Simulation summary

Formula	Symmetry	Theory	Mean atomic volume [A^3/atom]	measured
CuNiV4O12	C2	r2SCAN+U	13.1	-
TaRu	P4/nmm	r²SCAN	16.0	TaRu (P4/mmm): volume 15.96 Å³/atom (diffraction)